{"compound": "Mn3CrSe8", "space_group": "R-3m", "method": "r²SCAN+rVV10", "local magnetic moment on Mn [μ_B]": 3.25, "local magnetic moment on Cr [μ_B]": 2.77}
{"compound": "monoclinic silicon pyrophosphate", "space_group": "P2_1/c", "system": "temperature: 600 K", "method": "DFT (r2SCAN)", "lattice thermal conductivity κ_L in the a direction [W/(m·K)]": 5.0, "lattice contribution to the b-axis thermal conductivity [W/(m·K)]": 3.6, "c-axis lattice thermal conductivity [W/(m·K)]": 4.5}
{"compound": "monoclinic scandium gallium oxide ScGaO3", "space_group": "C2/c", "method": "DFT (r2SCAN)", "remark": "without LO-TO splitting", "maximum zone-center phonon frequency (no LO-TO splitting) [cm⁻¹]": 746}
{"compound": "hexagonal SrNi3Au2 intermetallic", "space_group": "P6/mmm", "method": "DFT (r2SCAN)", "average Sr Bader charge [e]": 1.41, "average Ni Bader charge [e]": 0.00, "average Au Bader charge [e]": -0.71}
{"compound": "monoclinic V2O5 (vanadium pentoxide)", "space_group": "C2/m", "method": "r²SCAN+rVV10", "cell volume per atom [Å3/atom]": 12.3, "experiment": "volume = 12.42 Å³/atom (diffraction)"}
{"compound": "orthorhombic BaSrYSbO6", "space_group": "P222", "method": "DFT (r2SCAN)", "mass density [g/cm^3]": 6.06}
{"compound": "monoclinic NaY(PO4)F", "space_group": "C2/m", "system": "free carriers (electrons)", "method": "r²SCAN with spin–orbit coupling", "Seebeck coefficient at 600 K and a carrier concentration of 1e+18 cm⁻³ [μV K⁻¹]": -502, "Seebeck coefficient at 600 K and a carrier concentration of 1e+19 cm⁻³ [μV K⁻¹]": -306, "Seebeck coefficient at 600 K and a carrier concentration of 1e+20 cm⁻³ [μV K⁻¹]": -131, "Seebeck coefficient at 600 K and a carrier concentration of 1e+21 cm⁻³ [μV K⁻¹]": -41}
{"compound": "orthorhombic InSbTe3", "space_group": "Pnma", "system": "2D slab, 4L", "method": "rVV10", "CBM depth below vacuum [eV]": 4.67}